Calculated properties

DFT-r2SCAN run on monoclinic Ta2TiSe4 (space group C2/m) finished: elastic constant (C11) = 154 GPa, elastic constant (C12) = 51.3 GPa, elastic constant (C13) = 47.0 GPa, elastic constant (C22) = 158 GPa, elastic constant (C23) = 71.3 GPa, elastic constant (C33) = 186 GPa
DFT-PBEsol run on trigonal AlNbTiC (space group P-3m1) finished: volume = 14.0 Å³ per atom
mBEEF run on triclinic CH3N3O2Se (space group P-1) finished: calculated smallest direct gap = 4.189 eV
DFT-r2SCAN run on monoclinic NbO2 (niobium dioxide) (space group C2) finished: interband ε2 (3 eV) = 3.5, interband ε2 (5 eV) = 4.0
DFT-r2SCAN run on hexagonal AgSm3SiS7 (space group P63) (remark: signs depend on the cell's orientation) finished: Pockels coefficient (r33) = 1.26 pm/V, Pockels coefficient (r13) = -0.35 pm/V, Pockels coefficient (r41) = 0.13 pm/V, Pockels coefficient (r51) = 0.13 pm/V
r2SCAN+rVV10 run on In2BiAs (space group I-42d) finished: bulk modulus = 48 GPa
G₀W₀@r2SCAN, plus r2SCAN's shift by spin-orbit coupling run on triclinic BiAgP2S6 (space group P-1), r2SCAN+rVV10 optimized structure finished: calculated band gap = 1.74 eV [measured: band gap = 1.7 eV (powder, 295 K, diffuse reflectance)]
DFT-r2SCAN run on monoclinic Pu4Al4O11 (space group Pm) finished: volume = 11.1 Å³ per atom
r2SCAN+U+rVV10 run on orthorhombic Pb5Cu2(CO3)(SO4)3(OH)6 (space group Pmn21) finished: electrons per atom (filled shells, O 2p) = 4.9, band centre from the valence band top (filled shells, O 2p) = -3.39 eV
DFT-r2SCAN run on K2RhO2F (space group P-3m1) finished: hole mass (in the ab plane) = 5.1 m_e
HSE06 + SOC run on cubic ordered Cd0.75Zn0.25Te (space group P-43m) finished: undoped Seebeck coefficient (900 K) = -510 μV/K
r2SCAN + SOC run on gamma-manganese(III) oxyhydroxide (space group P21/c) finished: magnetic anisotropy constant = 1.52 MJ/m³, magnetic anisotropy energy = 0.32 meV per magnetic atom
TM run on tetragonal NiTaTiSi5 (space group P4/mmm) (remark: doubtful: it includes the strain energy of another functional's geometry) finished: formation energy = -0.31 eV per atom
r2SCAN+U+rVV10 run on triclinic Sc2NiSbO6 (space group P1) finished: energy above competing phases = 48 meV/atom
DFT-r2SCAN run on triclinic W3TeO12 (space group P1) finished: electron mass (at 10° from a) = 0.52 m_e, electron mass (at 10° from the normal to the ac plane) = 0.58 m_e, electron mass (at 11° from c) = 1.1 m_e
DFT-r2SCAN run on cubic ZnCuIrRu (space group F-43m), keeping the FeIrCuZn lattice (remark: doubtful: the average over energy may be far from the value at the Fermi level itself, and can even change the other way) finished: density of states within about 0.2 eV of the Fermi level = 0.829 states/eV per atom
DFT (LDA) run on monoclinic MoP2 (molybdenum diphosphide) (space group C2/m), at 3 GPa finished: density of states within about 0.2 eV of the Fermi level = 0.211 states/eV per atom
DFT-r2SCAN run on orthorhombic Sn2AlCu (space group Cmmm) finished: volume = 23.8 Å³ per atom
r2SCAN + SOC run on orthorhombic NiTaAs (space group Pnma), n-type carriers (remark: The undoped crystal's own electrons and holes change the coefficient by 10 μV/K or more up to 10²⁰ per cm³ at 300 K, up to 10²¹ at 600 K and up to 10²¹ at 900 K, and the second set's often at heavier doping and lower temperature too. Those values, of which some even have their sign reversed, hang on the overlap, and on giving electrons and holes the same relaxation time. r2SCAN can close a real gap. HSE06 gives these bands no gap) finished: Seebeck coefficient at 300 K (doping 1e+18 per cm³) = 32 μV/K, Seebeck coefficient at 300 K (doping 1e+19 per cm³) = 30 μV/K, Seebeck coefficient at 300 K (doping 1e+20 per cm³) = 16 μV/K, Seebeck coefficient at 300 K (doping 1e+21 per cm³) = -48 μV/K
r2SCAN with HSE06 band edges run on crystalline Nb3Cr/HfO2 stack (remark: a learned potential made the glass; doubtful) finished: hole barrier = 4.092 eV
DFT-PBEsol run on tetragonal Au4Pt4Rh (space group I4/mmm) finished: elastic constant C33 = 278.8 GPa, elastic constant C44 = 70.95 GPa, highest zone-centre vibration of the computed cell = 181.5 cm⁻¹, energy of mixing from Pt5Au4 and Rh5Au4 in the I4/mmm structure = 1.998 meV/atom, Poisson's ratio (Hill average) = 0.393, longitudinal speed of sound in a polycrystal = 3.923 km/s
r2SCANh run on cubic Mg32SiC15 (space group Im-3m) finished: volume = 13.7 Å³ per atom
DFT-r2SCAN run on tetragonal OsRa2O4 (space group I4/mmm) finished: sizes of spin moments (with spin-orbit coupling, Os) = 0.78 μB
DFT-HSE06 run on orthorhombic In4Bi2O9 (space group Pbam) finished: calculated band gap = 3.63 eV
DFT-HSE06 run on anatase TiO2 (space group I41/amd), N on O's site (remark: the host may rearrange around N_O(+7); N_O(+7) may not be converged) finished: metastable transition level above valence band (+7/+6) = 1.90 eV, metastable transition level below conduction band (+7/+6) = 1.74 eV
r2SCAN+U run on zircon-type holmium chromate (remark: 4f moments left out) finished: largest atomic moment = 0.80 μB, magnetisation = 0.15 T, lead of parallel spins over the best other order = 5 meV per magnetic atom
r2SCAN+U run on Cs2UBr6Cl (space group R-3) finished: effective density of valence states at 300 K = 6.3e+20 per cm³, distance to the next valence band of its spin = 0.00 eV, distance to the valence top of the other spin = 0.08 eV
r2SCAN+rVV10 run on VBr4F6 (space group P21/c) finished: electrons per atom (filled shells, V 3d) = 2.6, band centre from the valence band top (filled shells, V 3d) = -5.55 eV, electrons per atom (filled shells, Br 4p) = 4.6, band centre from the valence band top (filled shells, Br 4p) = -2.47 eV, electrons per atom (filled shells, F 2p) = 5.5, band centre from the valence band top (filled shells, F 2p) = -3.86 eV
DFT-r2SCAN run on YTiS3 (space group P21/c) finished: mean Bader charge (Y) = 2.03 e, mean Bader charge (Ti) = 1.71 e, mean Bader charge (S) = -1.24 e
DFT-r2SCAN run on orthorhombic ZnTi4N2 (space group Cmcm) finished: interband ε2 (3 eV) = 14, interband ε2 (5 eV) = 7.6
HSE06 + SOC run on tetragonal ZnAg2GeTe4 (space group I-4) finished: undoped Seebeck coefficient (600 K) = -145 μV/K, undoped Seebeck coefficient (900 K) = -52 μV/K
r2SCAN+rVV10 with HSE06 band edges run on Fm-3m Ag(110) on P6/mmm Li3N(10-10) (remark: this method failed a lab check: a barrier's change between two metals on one substrate) finished: electron barrier = 1.37 eV, hole barrier = 0.639 eV